DFT results

crystal & symmetry & system & method & remark & result & experiment \\
\hline
Sn$_{6}$Rh$_{6}$Sr & Immm, #71 & - & r2SCAN & - & distance between the nearest rhodium and tin atoms 2.69 angstrom; d$_{NN}$(Sn–Sn) 2.80 angstrom; distance between the nearest strontium and tin atoms 2.97 angstrom & - \\
La3Ni8Sn & R3m & - & r2SCAN & - & worst-axis ρ$_{0λ}$ 30.5 ×10⁻¹⁶ Ω m²; spin polarization P of the electric current 8 % & - \\
Heusler FeCo$_{2}$Ge & - & - & PBE0 & - & spin moment per Co atom 1.59 μ_B; spin moment per Fe atom 3.31 μ_B & ordered moment = 2.56 μB (for Fe, 5 K, powder neutron diffraction) \\
baddeleyite-type HfO$_{2}$ & - & W$_{\mathrm{Hf}}$-O$_{\mathrm{i}}$ complex & HSE06 & the host may rearrange around W_Hf–O_i(-3); the host may rearrange around W_Hf–O_i(-4) & E(4-/3-) - E$_{VBM}$ 5.64 eV & - \\
Pd$_{2}$Ta$_{5}$ & I4/mmm, #139 & - & LAK & - & electronic DOS in a window of about ±0.2 eV centered on the Fermi energy 0.775 states/eV per atom & - \\
ordered Cs$_{0.5}$Rb$_{0.5}$Br$_{0.5}$I$_{0.5}$ & P4/mmm, #123 & -2% [100] uniaxial strain & AM05 & - & average electronic part of the relative permittivity 2.697; polarization-averaged long-wavelength refractive index 1.642 & - \\
Rh$_{6}$LaP$_{4}$ & P-6m2, #187 & - & r2SCAN & - & L* 76; CIE 1976 a* coordinate 0.00; CIE 1976 b* coordinate -2; CIELAB chroma C* 2 & - \\
B-Ta$_{2}$O$_{5}$ & - & C$_{\mathrm{O}}$, 8f site at (0.11, 0.45, 0.97) & DD-RSH-CAM & - & E(2+/4+) - E$_{VBM}$ 3.90 eV; E$_{CBM}$ - E(2+/4+) 1.80 eV & - \\